Computed values

r2SCAN run on CuPd₂Ca₂Ge₃ (space group Amm2) finished: formation energy = -0.64 eV per atom
HSE06@PBE run on InGaN2 (space group Pmc21), (010) surface, 11.8 Å film finished: computed smallest direct gap = 1.292 eV; vs observed: In0.5Ga0.5N (alloy, wurtzite, P63mc): band gap = 1.75 eV (film, 295 K, optical absorption)
r2SCAN run on Ti2Nb3Al15 (space group Immm) finished: computed band gap = 0.00 eV
LDA run on B2 cobalt aluminide, at 9 GPa finished: density of states within about 0.2 eV of the Fermi level = 0.355 states/eV per atom, mean Fermi velocity = 3.236 10⁵ m/s
r2SCAN run on cristobalite-type BPO4 (space group I-4), +2% biaxial strain in the (100) plane finished: lattice constant c = 6.795 Å, density = 2.675 g/cm³, mean distance to the nearest neighbour = 1.478 Å, strain normal to the (100) plane = -0.072 %; vs observed: unstrained BPO4 (I-4): density = 2.81 g/cm³; unstrained BPO4 (high-cristobalite type, I-4): c = 6.636 Å
HSE06 run on PdLaKO₃ (space group C2/m) finished: computed band gap = 2.17 eV
PBE run on L12 uranium trialuminide finished: computed band gap = 0.00 eV; vs observed: band gap = 0 eV (a metal, no gap)
r2SCAN+rVV10 run on Sn₂Cs₂O₃ (space group I4̄m2) finished: formation energy = -1.53 eV per atom
r2SCAN+rVV10 run on SnGeS₂ (space group P2₁/c) finished: density = 4.64 g/cm³, energy above competing phases = 17 meV/atom, cohesive energy = 3.82 eV/atom
r2SCAN run on Na₃Nb₃O₁₂B₂ (space group Cc) finished: magnetic moment = 0.00 μB per atom
r2SCAN+D4 run on AgICl2 (space group C2/m) finished: field gradient Vzz at I = 191.93 10²¹ V/m², asymmetry η of the gradient at I = 0.02, frequency of ¹²⁷I's highest NQR line = 957.8 MHz
r2SCAN run on Zn₂La (space group Imma) finished: computed band gap = 0.00 eV
r2SCAN run on PrKTe₂ (space group R3̄m) finished: density = 4.72 g/cm³, energy above competing phases = -138 meV/atom
PBEsol run on zinc-blende boron phosphide (space group F4̄3m) finished: density = 3.005 g/cm³, mean distance to the nearest neighbour = 1.957 Å, lattice constant a = 4.520 Å, mean distance from the B site to its 4 nearest neighbours = 1.957 Å; vs observed: density = 2.97 g/cm³ (cubic), a = 4.537 Å (zincblende, 77 K)
PBE run on MgZnSe2 (space group R-3m) finished: volume = 20.2 Å³ per atom
PBE run on Pu3Ru2In (space group P4/mmm) finished: density = 13.40 g/cm³, energy above competing phases = 8 meV/atom, cohesive energy = 4.48 eV/atom, states at Fermi level = 2.57 per eV per atom
r2SCAN run on tin(II) fluoride (SnF₂) (space group C2/c) finished: volume = 17.7 Å³ per atom; vs observed: SnF2 (P212121): volume = 18.11 Å³/atom (diffraction)
PBE+D3(BJ) run on Hf2SSe2Te (space group Pm), sheet, 4 layers finished: cleavage energy = 0.43 J/m²
optB86b-vdW run on AlTeI (space group P2₁/c) finished: magnetic moment = 0.00 μB per atom
r2SCAN run on Ir₂HfSi₂ (space group P3̄m1) finished: magnetic moment = 0.00 μB per atom
PBEsol run on Nb₂Ta (space group I4/mmm), on the lattice of TaMo2 finished: mean distance to the nearest neighbour = 2.741 Å, mean distance from the Nb site to its 8 nearest neighbours = 2.745 Å
r2SCAN+rVV10 run on BiXeI₃ (space group R3m) finished: magnetic moment = 0.00 μB per atom
r2SCAN run on Cu₄La₂Ba₃O₁₁ (space group I4mm) finished: formation energy = -2.13 eV per atom
r2SCAN run on BaLi₄As₂ (space group R3̄m) finished: computed band gap = 1.02 eV
r2SCAN run on PdMoNa₂As₂ (space group P2₁/m) finished: density = 5.56 g/cm³, cohesive energy = 3.40 eV/atom, states at Fermi level = 0.406 per eV per atom
r2SCAN run on Heusler Co2ZrSn (space group Fm-3m) finished: volume = 15.3 Å³ per atom; vs observed: volume = 15.13 Å³/atom (diffraction)
r2SCAN run on ZnHgP (space group F4̄3m) finished: density of states within about 0.2 eV of the Fermi level = 0.538 states/eV per atom, mean Fermi velocity = 7.125 10⁵ m/s
r2SCAN+rVV10 run on TlTcO4 (space group P21/c) finished: magnetic moment = 0.00 μB per atom
PBE run on Bi₂In₂Au (space group I4mm) finished: computed band gap = 0.00 eV
mBJ run on α-Al2O3 (space group R-3c), Sn substituting for Al, 1 in 16 finished: net spin moment of the cell = 1 μB, largest spin moment on one atom = 0.414 μB
DD-RSH-CAM with spin-orbit coupling run on K₂As (space group R3̄m) finished: computed excess of the least direct gap over the band gap by DD-RSH-CAM = 0.15 eV
PBEsol run on MoV2 (space group Fd-3m), on the lattice of TaV2 finished: computed band gap = 0.00 eV